compound & space group & case & theory & remark & result & measured \\
\hline
CrHfN2 & I41/amd, no. 141 & - & r²SCAN & - & small-sphere absorption in water over the 400–700 nm range 29 μm²/μm³; small-sphere absorption in water over the 700–1350 nm range 9.0 μm²/μm³ & - \\
t-ZrO2(101) deposited on WS2(0001) & - & - & r2SCAN+rVV10 & - & work of separation per unit area 0.349 J m⁻²; shortest distance across the interface 2.91 Å; dipole potential step across the interface 0.0139 eV & - \\
monoclinic zinc tungstate & - & - & r2SCAN+rVV10 & - & volume per atom 10.8 Å³ per atom & volume = 11.03 Å³/atom (diffraction) \\
Li6Ce2UN6 & P-31m & - & r²SCAN & - & absolute local spin moment on Ce including SOC 0.47 μ_B; absolute local spin moment on U including SOC 0.83 μ_B & - \\
Cu2CoSiO5 & C2/m, no. 12 & temperature: 300, grain: 50 & Boltzmann equation in PET-OMat, on a structure that the potential relaxed and DFT didn't & without scattering by spins & orientationally averaged κ_ph at T = 300 K from the BTE with MLIP force constants 2.55 W/m·K; κ_ph at 300 K along the most thermally conductive direction, from the BTE using a machine learning potential (MLP) 3.79 W/m·K; lattice thermal conductivity along the least conductive direction at 300 K (BTE, machine-learned potential) 1.62 W/m·K; κ_L anisotropy (max/min) at 300 K from the phonon BTE with an ML potential 2.34; average lattice thermal conductivity without isotope scattering at 300 K from the Boltzmann transport equation with a machine-learned interatomic potential 2.55 W/m·K; lattice contribution to the a-axis thermal conductivity at 300 K (MLFF + BTE) 2.39 W/m·K & - \\
SrTa2O4 & Pbcm, no. 57 & - & HSE & - & volume per atom 13.2 Å³ per atom & - \\
InSe/SnSe heterobilayer & - & - & HSE06 with r2SCAN's spin-orbit shift & - & calculated energy gap of SnSe 1.510 eV; calculated energy gap of InSe 2.388 eV & - \\
RbSrUO4 & I4mm, no. 107 & - & r2SCAN+U & - & calculated minimum vertical gap between the valence and conduction bands 2.41 eV; calculated E_gap with SO coupling 1.96 eV & - \\
MgTaN2 & I41/amd, no. 141 & - & r²SCAN & - & bulk modulus 263 GPa & - \\
double perovskite strontium aluminum tantalate & - & neutral missing Ta atom & r²SCAN & - & vacancy-induced change in total magnetic moment 3 μ_B & - \\
Al35P36H3 & P3m1 & - & r²SCAN & - & volume per atom 20.1 Å³ per atom & - \\
Pd2Si contact to diamond(111) & - & - & r2SCAN with HSE06 band edges & this method failed its lab check & electron barrier height 4.09 eV; hole barrier height 1.21 eV & - \\
KCu2NbSe4 & Ama2, no. 40 & Cu antisite on the K site & r2SCAN+rVV10 with HSE06 band edges & - & N_unpaired (q = 0) 0.00; N_unpaired (q = -1) 1 & - \\
YAl7N8 & Cm & N on Al's site, site 4b at 0.25 0.26 0.51, in the growth that favours it most & r2SCAN with HSE06 band edges & further charges may be stable & charge-state +2 formation energy (E_F at the VB maximum) 4.37 eV; charge-state +1 formation energy (E_F at the VB maximum) 5.62 eV; charge-state 0 formation energy (E_F at the VB maximum) 6.70 eV; charge-state -1 formation energy (E_F at the VB maximum) 9.17 eV; charge-state -2 formation energy (E_F at the VB maximum) 13.09 eV; charge-state -3 formation energy (E_F at the VB maximum) 17.01 eV & - \\
BaLaAlS4 & P21/m, no. 11 & - & r2SCAN+rVV10 & - & energy above the convex hull 1 meV/atom; E_coh per atom 5.35 eV per atom; mass per unit volume 3.99 g cm⁻³ & - \\
Sr7Al4Si9 & Fmm2, no. 42 & - & r²SCAN & - & ω_p 1.61 eV; root mean square (RMS) electron velocity on the Fermi surface 2.87 ×10⁵ m/s; figure of merit ρ_0λ 58.7 ×10⁻¹⁶ Ω m²; ω_p,min 1.20 eV; maximum plasma energy ħω_p 1.97 eV; resistivity scaling figure of merit ρλ for the best axis 43.8 ×10⁻¹⁶ Ω m² & - \\